First-principles data

When a neutral V_Ge center in Ga2Ca3Ge2 (Immm) (35-atom supercell) is calculated with r²SCAN, the largest shift of a host atom is 0.166 Å.
When MnBi2Tl3Se6 (C2/m) is calculated with r2SCAN+rVV10, the formation energy is -0.54 eV/atom.
When a V_Mg center in olivine-type SnMg2S4 (direct coordinates 0.23 0.25 0.5, Wyckoff symbol 4c) is calculated with r2SCAN with HSE06 band edges (remark: further charges may be stable), the transition level above valence band (+4/+2) is 0.26 eV, the transition level below conduction band (+4/+2) is 2.98 eV, the transition level above valence band (+2/0) is 0.83 eV, the transition level below conduction band (+2/0) is 2.41 eV, the transition level above valence band (0/-2) is 1.33 eV and the transition level below conduction band (0/-2) is 1.91 eV.
When a P_Al center in ordered In0.25Al0.75P (P-43m) (at the chemical potential limit most favorable to the defect) is calculated with r2SCAN with HSE06 band edges, the formation energy with Fermi level in mid gap is 1.78 eV.
When ZrNbMo (Imma) is calculated with r²SCAN, the field gradient Vzz (Zr) is 0.60 ×10²¹ V/m², the field gradient's asymmetry (Zr) is 0.55, the quadrupole coupling size (Zr) is 2.54 MHz, the highest NQR line (Zr) is 0.724 MHz, the field gradient Vzz (Nb) is 1.74 ×10²¹ V/m² and the field gradient's asymmetry (Nb) is 0.44.
We ran r2SCAN+rVV10 on amorphous Sn38Zn34Ga28 oxide (remark: a learned potential made the glass; this method failed its lab check; its conductivities tend to be low) and found that its Allen-Feldman thermal conductivity (600 K) is 0.941 W/(m K).
We ran PET-OMat-S (machine-learned potential) on Sc3CuGaAl2Ge2 (Amm2) and found that its formation energy is -0.63 eV/atom.
When PtCs2O2 (I4/mmm) is calculated with r2SCAN+rVV10, the electron density of states mass is 27 m_e, the effective density of conduction states at 300 K is 3.5e+21 per cm³, the distance to the next conduction band of its spin is 0.00 eV, the hole density of states mass is 48 m_e, the effective density of valence states at 300 K is 8.3e+21 per cm³ and the distance to the next valence band of its spin is 0.00 eV.
When TiCaLiF6 (Cc) is calculated with r2SCAN+U, the mean Bader basin volume (Li) is 2.9 Å³, the mean Bader basin volume (Ca) is 12.0 Å³, the mean Bader basin volume (Ti) is 8.0 Å³ and the mean Bader basin volume (F) is 15.1 Å³.
When CuAg3Se2 (Ibam) is calculated with PET-OMAD-S (machine-learned potential) (remark: doubtful: it relaxed to a cell whose proportions differ from the given one's by over 8%), the formation energy is -0.01 eV/atom.
We ran r²SCAN on CoTaB (Pmmn) and found that its computed band gap is 0.00 eV.
When a disordered solid solution of SrMoxRu1−xO3 (x = 0.75) (P4/mmm) is calculated with r2SCAN+U, the formation energy is -2.51 eV/atom.
We ran r2SCAN with HSE06 band edges on Li on Ca's site in CaGa2S4 (Fddd) (site 8b at 0.12 0.12 0.62, in the growth that favours it most) (remark: further charges may be stable) and found that its formation energy with Fermi level at valence band top (charge +1) is 1.98 eV, its formation energy with Fermi level at valence band top (charge 0) is 1.67 eV and its formation energy with Fermi level at valence band top (charge -1) is 2.25 eV.
We ran r²SCAN on AuCs3Si4 (Pmmn) (temperature: 300 K) and found that its median speed (heat carriers along the worst direction) is 1.0 km/s and its median lifetime (heat carriers along the worst direction) is 22 ps.
As measured, unstrained HgSe (F-43m) has a volume of 28.15 Å³/atom (diffraction). We ran LDA on HgSe (P3221) (-0.75% uniaxial strain along [1-100]) and found that its volume is 24.0 Å³/atom.
When AlMnLa2S6 (P2_1/c) is calculated with HSE06, the computed band gap is 1.14 eV.